{"formula": "Au2K8O3", "sg": "C2/m", "xc": "r2SCAN+rVV10", "energy above hull [meV/atom]": 83, "cohesive energy [eV/atom]": 2.65, "density [g/cm³]": 3.10, "formation energy with spin-orbit coupling [eV/atom]": -0.820}
{"formula": "Fe3MgP4Ru3", "sg": "P-6m2", "case": "recoil-free γ-ray resonance absorption by ruthenium-99", "xc": "r²SCAN", "isomer shift against Ru metal (Ru) [mm/s]": -0.46}
{"formula": "Al2La3Rh4", "sg": "C2/m", "xc": "r²SCAN", "field gradient Vzz (Al) [×10²¹ V/m²]": 2.91, "field gradient's asymmetry (Al)": 0.35, "quadrupole coupling size (Al) [MHz]": 10.3, "highest NQR line (Al) [MHz]": 3.03}
{"formula": "phosphenic fluoride", "sg": "P2_12_12_1", "case": "free holes", "xc": "r2SCAN + SOC", "remark": "The holes are so heavy that they may hop rather than move in bands, which the calculation assumes", "Seebeck coefficient at 900 K (doping 1e+18 per cm³) [μV/K]": 880, "Seebeck coefficient at 900 K (doping 1e+19 per cm³) [μV/K]": 682, "Seebeck coefficient at 900 K (doping 1e+20 per cm³) [μV/K]": 483, "Seebeck coefficient at 900 K (doping 1e+21 per cm³) [μV/K]": 285}
{"formula": "KHf3TiN5", "sg": "R3m", "xc": "r²SCAN", "magnetic moment [μB per atom]": 0.00}
{"formula": "Ca5P3", "sg": "P6_3/mcm", "xc": "r²SCAN", "states at the Fermi level [per eV per atom]": 0.053}
{"formula": "Ag2AuF", "sg": "R3m", "xc": "r²SCAN", "plasma frequency [eV]": 5.85, "rms Fermi velocity [×10⁵ m/s]": 11.5, "resistivity times mean free path [×10⁻¹⁶ Ω m²]": 16.9, "lowest plasma frequency [eV]": 2.48, "highest plasma frequency [eV]": 6.95, "resistivity times mean free path along best axis [×10⁻¹⁶ Ω m²]": 12.2}
{"formula": "ordered Ga0.8Al0.2N", "sg": "I-4m2", "case": "at 2 GPa", "experiment": "Ga0.8Al0.2N (alloy, wurtzite, P63mc): band gap = 3.88 eV (film, 295 K, optical transmission)", "xc": "HSE06", "theoretical band gap [eV]": 3.49}
{"formula": "InIrLa", "sg": "Pnma", "xc": "r²SCAN", "shear modulus [GPa]": 25.3, "Young's modulus [GPa]": 70.1, "Poisson ratio": 0.39, "density [g/cm³]": 10.7, "hydrostatic bulk modulus [GPa]": 102, "universal anisotropy index": 0.94}
{"formula": "anti-PbCl2-type cesium sulfide", "xc": "r2SCAN+U+rVV10", "shear modulus [GPa]": 7, "Young's modulus [GPa]": 19}
{"formula": "AcCuLaO4", "sg": "I4mm", "xc": "r²SCAN", "energy above hull [meV/atom]": 17, "cohesive energy [eV/atom]": 6.08, "density [g/cm³]": 8.34, "formation energy with spin-orbit coupling [eV/atom]": -2.832}
{"formula": "Na2CrH2F8", "sg": "C2/m", "xc": "r2SCAN+U", "magnetic moment [μB per atom]": 0.15}
{"formula": "FrMo2O6", "sg": "Fd-3m", "xc": "r2SCAN+U", "formation energy [eV per atom]": -2.02}
{"formula": "Hf3Cu2Ge3", "sg": "Cmcm", "xc": "r²SCAN", "electrons per atom (filled shells, Hf 5d)": 3.2, "band centre from the Fermi level (filled shells, Hf 5d) [eV]": -2.45, "electrons per atom (filled shells, Cu 3d)": 9.6, "band centre from the Fermi level (filled shells, Cu 3d) [eV]": -4.03, "electrons per atom (filled shells, Ge 4s)": 1.3, "band centre from the Fermi level (filled shells, Ge 4s) [eV]": -9.62}
{"formula": "Al2Ca3P4", "sg": "C2/c", "case": "electron transport", "xc": "HSE06 + SOC", "highest power factor over relaxation time (300 K) [×10¹⁰ W/(m K² s)]": 12, "highest power factor over relaxation time (600 K) [×10¹⁰ W/(m K² s)]": 27, "highest power factor over relaxation time (900 K) [×10¹⁰ W/(m K² s)]": 40}
{"formula": "F5HgRb2", "sg": "C2/c", "xc": "HSE06", "theoretical band gap [eV]": 1.51}
{"formula": "C2H6ClCuN7", "sg": "P2_1/c", "xc": "r2SCAN+rVV10", "energy above hull [meV/atom]": 399, "cohesive energy [eV/atom]": 3.96, "density [g/cm³]": 2.15}
{"formula": "hafnium germanate", "sg": "I4_1/amd", "experiment": "HfGeO4 (I41/a): volume = 10.34 Å³/atom (diffraction)", "xc": "OFR2", "volume [Å³ per atom]": 11.5}
{"formula": "BiGaInP", "sg": "P3m1", "xc": "AM05", "lowest optical phonon at the zone centre (negative if imaginary) [cm⁻¹]": 35.71}
{"formula": "Ag2BaSb2", "sg": "P4/nmm", "xc": "r2SCAN+rVV10", "interband ε2 (3 eV)": 15, "interband ε2 (5 eV)": 7.0}
{"formula": "Ti5Si3/InGaP2(001) interface", "xc": "r2SCAN with HSE06 band edges", "remark": "this method failed a lab check: a barrier's change between two contacts on one III–V crystal; this method failed a lab check: a barrier's change between two nitrides or other such compounds on Si or Ge", "electron barrier [eV]": 0.840, "hole barrier [eV]": 0.894}
{"formula": "H4Li2NNaO8S2", "sg": "C2", "xc": "r²SCAN", "electrons per atom (filled shells, N 2p)": 4.2, "band centre from the valence band top (filled shells, N 2p) [eV]": -7.14, "electrons per atom (filled shells, H 1s)": 0.5, "band centre from the valence band top (filled shells, H 1s) [eV]": -7.28, "electrons per atom (filled shells, S 3p)": 1.2, "band centre from the valence band top (filled shells, S 3p) [eV]": -5.95}
{"formula": "In3Ni2PtY3", "sg": "P-62m", "xc": "r²SCAN", "states at Fermi level with spin-orbit coupling [per eV per atom]": 0.86}
{"formula": "MnAl", "sg": "Pmma", "xc": "r²SCAN", "elastic constant (C11) [GPa]": 240, "elastic constant (C12) [GPa]": 41.1, "elastic constant (C13) [GPa]": -0.9, "elastic constant (C22) [GPa]": 214, "elastic constant (C23) [GPa]": 59.1, "elastic constant (C33) [GPa]": 193}
{"formula": "AlCaMgPt2", "sg": "I-4m2", "xc": "GGA-PBEsol", "lowest optical phonon at the zone centre (negative if imaginary) [cm⁻¹]": 95.08, "resistivity from phonons at 300 K (in the basal plane) [μΩ cm]": 10.72, "resistivity from phonons at 300 K (along c) [μΩ cm]": 7.548, "electron-phonon coupling constant λ": 0.271, "electrons' mean free path at 300 K [nm]": 14.43}
{"formula": "Cr3GaHfSe8", "sg": "R3m", "case": "spins 120° order", "xc": "GGA-PBEsol", "magnetic moment [μB per atom]": 0.00}
{"formula": "Ag2ZrIn", "sg": "P4mm", "xc": "r²SCAN", "interband ε2 (3 eV)": 19, "interband ε2 (5 eV)": 6.7}
{"formula": "Cu3Pt2Zn", "sg": "Cmmm", "xc": "r²SCAN", "reflectance (450 nm) [%]": 56, "reflectance (550 nm) [%]": 61, "reflectance (633 nm) [%]": 62, "reflectance (650 nm) [%]": 63}
{"formula": "CsSr2Nb3O10", "sg": "P4/mmm", "case": "holes", "xc": "HSE06 + SOC", "Seebeck coefficient at 300 K (doping 1e+18 per cm³) [μV/K]": 750, "Seebeck coefficient at 300 K (doping 1e+19 per cm³) [μV/K]": 552, "Seebeck coefficient at 300 K (doping 1e+20 per cm³) [μV/K]": 355, "Seebeck coefficient at 300 K (doping 1e+21 per cm³) [μV/K]": 160}
{"formula": "AgO6Y3", "sg": "P-1", "xc": "r2SCAN + SOC", "valence spin splitting [meV]": 0.00, "valence spin splitting coefficient α [eV Å]": 0.00, "conduction spin splitting [meV]": 0.00, "conduction spin splitting coefficient α [eV Å]": 0.00}
{"formula": "Sr3GeN3", "sg": "R-3", "xc": "HSE06 + SOC", "undoped conductivity over relaxation time (600 K) [×10¹⁸ per Ω m s]": 0.0031, "undoped conductivity over relaxation time (900 K) [×10¹⁸ per Ω m s]": 0.070}
{"formula": "Fe2LaO5Ra", "sg": "P4/mmm", "xc": "r²SCAN", "magnetic moment [μB per atom]": 0.00}